Calculations on intermetallic AuAg (P4/mmm) with DFT (PBEsol) yield a minimum optical phonon frequency ω_min at the Γ point (imaginary modes negative) of 101.9 cm-1, a mean linear thermal expansivity at room temperature of 15.01 ppm/°C, a Cp at room temperature of 50.88 J/(mol K) and an absolute entropy at 298.15 K of 87.68 J/(mol K). When Au0.5Ag0.5 (alloy, Fm-3m) is measured, the linear thermal expansion coefficient is 16.4 10⁻⁶/K (273 to 373 K, weighing in water at several temperatures).

With PET-OMAD-S (machine-learned potential), we obtain for the gallium aluminum nitride GaAlN2 (R-3m) a minimum optical phonon frequency ω_min at the Γ point (imaginary modes negative) of 197.7 cm-1, a mean linear thermal expansivity at room temperature of 8.183 ppm/°C, a linear thermal expansion coefficient perpendicular to the c axis at room temperature of 9.222 ppm/°C, a linear thermal expansion coefficient parallel to the c axis at room temperature of 6.103 ppm/°C, a Gruneisen gamma at room temperature of 1.810 and a Cp at room temperature of 74.04 J/(mol K).

Calculations on the calcium rhodium phosphide CaRh2P2 (I4/mmm) with DFT (PBEsol) yield a minimum optical phonon frequency ω_min at the Γ point (imaginary modes negative) of 98.27 cm-1, a mean linear thermal expansivity at room temperature of 11.30 ppm/°C, a Gruneisen gamma at room temperature of 2.059, a Cp at room temperature of 116.75 J/(mol K) and an absolute entropy at 298.15 K of 136.25 J/(mol K).

With PET-OMAD-S (machine-learned potential), we obtain for In2AlP2As (I-4m2) a minimum optical phonon frequency ω_min at the Γ point (imaginary modes negative) of 53.27 cm-1, a mean linear thermal expansivity at room temperature of 4.066 ppm/°C, a Gruneisen gamma at room temperature of 0.530, a Cp at room temperature of 135.24 J/(mol K) and an absolute entropy at 298.15 K of 186.96 J/(mol K).